crystal & symmetry & case & method & remark & result & experiment \\
\hline
zinc(II) oxide & P3m1 & neutral Zn vacancy defect (Vac$_{\mathrm{Zn}}$) (site 1 of 6), 36-atom host supercell, O-rich regime & MACE-MPA-0 (machine-learned potential) & - & formation enthalpy 1.40 eV & - \\
Cu$_{3}$GeTe$_{4}$ & Pmn2$_{1}$ & - & r2SCAN+rVV10 & - & first-neighbor distance r(Cu–Te) 2.52 Å; first-neighbor distance r(Ge–Te) 2.62 Å & - \\
Sr$_{2}$MgSbO$_{6}$ & Fm-3m & - & r2SCAN & - & transport spin polarization (negative if minority spins dominate) -100 %; minimum plasma frequency over all directions 1.94 eV; ω$_{p}$ (maximum over directions) 1.94 eV; ρλ product 30.7 10⁻¹⁶ Ω m²; ρλ along the best axis 30.7 10⁻¹⁶ Ω m²; ρ × λ (worst-case axis) 30.7 10⁻¹⁶ Ω m² & - \\
Ti$_{4}$NbGa$_{3}$ & I4/mmm & - & r2SCAN & - & bulk modulus K 133 GPa & - \\
NaAg2CeBr6 & R3 & - & r2SCAN+U & - & magnetization M 0.10 μ_B/atom & - \\
Ag$_{2}$Al & Cm & - & r2SCAN & - & formation enthalpy -0.04 eV/atom & - \\
NaAgFeBr$_{5}$ & C2/c & - & r2SCAN+U+rVV10 shifted to the HSE06 gap & - & refractive index n (λ → ∞) 2.10; ε$_{∞}$ 4.39; refractive index at a wavelength of 589 nm 2.06; Δn(λ → ∞) 0.124; birefringence (λ = 589 nm) 0.086; direct absorption onset at α = 1 μm⁻¹ 1.61 eV & - \\
Ba$_{3}$ZrO$_{5}$ & I4/mcm & - & r2SCAN+rVV10 & - & volume 18.4 A^3/atom & - \\
K2SiAs2 & Ibam & at 300 K & r2SCAN+rVV10 & - & v$_{median}$ of heat carriers along the axis of smallest κ 1.4 km s⁻¹; median lifetime of heat-carrying phonons along the direction of lowest thermal conductivity 7.0 ps & - \\
K$_{2}$Li$_{2}$SnTe$_{4}$ & Fmm2 & (110) surface, d$_{slab}$ = 4.3 Å & MACE-MPA-0+D3(BJ) (machine-learned potential) & - & γ$_{surf}$ 0.36 J/m² & - \\
Ba2LaRuO6 & R-3 & - & r2SCAN shifted to the HSE06 gap & - & theoretical absorption edge offset above E$_{g}$ 0.57 eV; direct absorption onset at α = 10 μm⁻¹ 3.10 eV; α at 589 nm (direct transitions only) 0.00 per μm; ideal solar cell efficiency for a 0.5 μm thick absorber with direct absorption only 4.6 % & - \\
SiSn & P-3m1 & +1% uniaxial strain along [11-20] & SG4 & - & volume 26.8 A^3/atom & - \\
Ag2In2TeSe3 & C2 & In on Ag's site, in the growth that favours it most & r2SCAN+rVV10 with HSE06 band edges & further charges may be stable & formation energy with the Fermi level at midgap 0.39 eV & - \\
LuZrTi$_{2}$P$_{2}$ & I4mm & (001) biaxial strain, ε = +1.5% & LDA & - & density of states N(E) averaged over approximately E$_{F}$ ± 0.2 eV 0.753 states/eV per atom; E(ε) − E(0) 6.627 meV per atom; average in-plane normal stress (+ tensile, − compressive) 4.329 GPa & - \\
ZnCl2 & - & sheet, -0.75% biaxial strain in its plane & r2SCAN & - & E(ε) − E(0) 1.516 meV per atom; avg. in-plane σ$_{2D}$ (tension > 0) -0.520 N/m & - \\
Bi$_{14}$Mo$_{5}$O$_{36}$ & C2 & (100) surface, top layer BiO, then O, from the bulk band edges & HSE06 & - & valence band maximum below the vacuum level 6.77 eV & - \\
Pb$_{2}$SICl & P3m1 & - & r2SCAN+rVV10 shifted to the HSE06 gap & - & index of refraction at 589 nm for light polarized perpendicular to the c-axis 2.74; refractive index along the c axis at 589 nm 2.77 & - \\
Ba3V2O8 & R-3m & interstitial H & r2SCAN with HSE06 band edges & further charges may be stable & (1+/0) charge transition level above the VBM 4.08 eV; donor ionization energy (1+/0) 1.30 eV; acceptor ionization energy (0/1-) 4.48 eV; (0/1-) charge transition level below the CBM 0.90 eV & - \\
Sr$_{2}$Mo$_{3}$As$_{3}$ & P-6m2 & - & r2SCAN & - & average Bader volume per Sr atom 20.8 Å^3; average Bader volume per Mo atom 15.1 Å^3; average Bader volume per As atom 31.4 Å^3 & - \\
C$_{6}$H$_{9}$NO$_{6}$ & Cc & - & r2SCAN+rVV10 & - & nitrogen 2p occupation number per atom 3.2; N 2p-band center vs. VBM (occupied states) -6.68 eV & - \\
alpha-zinc pyrovanadate & - & - & r2SCAN & - & theoretical E$_{g}$^dir 2.899 eV & - \\
C$_{12}$H$_{21}$NO & P2$_{1}$ & - & HSE06 & - & theoretical band gap E$_{g}$ 5.32 eV & - \\
Mg$_{4}$ZrAg & P4/mmm & - & r2SCAN & - & shear modulus μ 35.8 GPa; Young's modulus of elasticity 89.0 GPa; lateral contraction ratio ν 0.24; mass per unit volume 3.96 g cm⁻³; bulk modulus under hydrostatic loading 56.8 GPa; Ranganathan–Ostoja-Starzewski anisotropy index 1.8 & - \\
orthorhombic dibarium silicate & Pnma & - & r2SCAN0, of the electrons alone, at long wavelengths & - & n$_{max}$ − n$_{min}$ 0.027; index of refraction (n) 1.764 & refractive index 1.81 (at 589 nm, least principal value, immersion) \\
Ti4Rh4AsP3 & P-43m & - & RPA@r2SCAN & - & formation enthalpy -0.94 eV/atom & - \\
Sr$_{3}$NiAu & C2/m & (010) surface, d$_{slab}$ = 8.2 Å & HSE06 & - & workfunction 2.50 eV & - \\
defect spinel Zn$_{2}$Ti$_{3}$O$_{8}$ & - & Ti interstitial (Ti$_{\mathrm{i}}$) & r2SCAN with HSE06 band edges & further charges may be stable & ZPL for capture of a valence-band hole (initial charge state +3) 3.05 eV; structural relaxation energy after a defect of charge +3 captures a hole 0.76 eV; mean phonon energy of the q → q + 1 hole-capture transition with q = +3 77 meV; lower bound on the Huang–Rhys factor S for hole capture in charge state +3 10.0; ΔE$_{b}$ (classical, nonradiative hole capture, q = +3) 1.71 eV; free-to-bound emission peak (radiative hole capture, initial q = +3) 2.28 eV & - \\
MgCdHg$_{4}$Te$_{6}$ & P3m1 & - & PBEsol & - & bulk modulus K 41 GPa & - \\
LaCoC$_{2}$ & Cc & free holes & HSE06+SOC & - & 900 K Seebeck coefficient when doped to 1e+18 carriers per cubic centimeter -41 μV K⁻¹; 900 K Seebeck coefficient when doped to 1e+19 carriers per cubic centimeter -18 μV K⁻¹; 900 K Seebeck coefficient when doped to 1e+20 carriers per cubic centimeter 159 μV K⁻¹; 900 K Seebeck coefficient when doped to 1e+21 carriers per cubic centimeter 135 μV K⁻¹ & - \\
Pt$_{2}$Cu & Cmcm & (100) surface, d$_{slab}$ = 3.8 Å & MEAM (force field) & - & γ$_{surf}$ 1.87 J/m² & - \\
Pnma Nb2C(011) on I-4 Hg2GeSe4(001) & - & - & r2SCAN+rVV10 & - & closest atomic contact across the interface 2.56 Å; potential step due to the interface dipole -0.79 eV & - \\
BaCu$_{4}$SbAs$_{2}$ & P4/mmm & - & r2SCAN & - & R(450 nm) 27 %; R(550 nm) 35 %; R(633 nm) 44 %; R(650 nm) 46 % & - \\